r2SCAN+D3(BJ)-ATM predicts that a beta-triberyllium dinitride(10-10) slab (9.8 Å thick) has a calculated band gap of 3.26 eV. In the lab, Be3N2 (Ia-3) shows a band gap of 3.8 eV (film, ellipsometry). HSE06 predicts that Eu(SO4)Cl (P21/c) has a calculated band gap of 1.36 eV.